First-principles data

Q: What does r2SCAN+U give for Cs2LiCeBr6 (Fm-3m)?
A: The density is 4.13 g/cm³ and the energy above competing phases is 1 meV/atom.

Task: estimate the r2SCAN result for CrReO6 (P1).
Answer: net moment 0.00 μB/atom

Q: What does PBEsol give for wurtzite CdS(11-20) (10.3 Å thin film)?
A: The surface ionization energy is 6.06 eV.
In the lab, CdS (P63mc) shows a surface ionisation energy of 7.26 eV (photoemission).

Q: What does r2SCAN give for FeWN2 (P6_3/mmc)?
A: The energy of formation is -0.33 eV/atom.

Task: estimate the HSE06 result for Cs4MgP2 (R-3m).
Answer: theoretical band gap 1.16 eV

Task: estimate the PET-OMAD-S (machine-learned potential) result for Li2RhGa (F-43m).
Answer: longitudinal speed of sound in a polycrystal 4.811 km/s, transverse speed of sound in a polycrystal 2.486 km/s and elastic Debye temperature 353.2 K

Q: What does HSE06@PBE give for YPtSb (F-43m) (at 2 GPa)?
A: The theoretical band gap is 0.77 eV.
Measurements on YPtSb (F-43m) at ambient pressure find a band gap of 0.16 eV (high-temperature resistivity).

Q: What does r2SCAN give for Mg3Pd2Au2H2 (I4/mmm)?
A: The density is 9.35 g/cm³, the energy above competing phases is 121 meV/atom, the cohesive energy is 3.14 eV/atom and the states at Fermi level is 0.23 per eV per atom.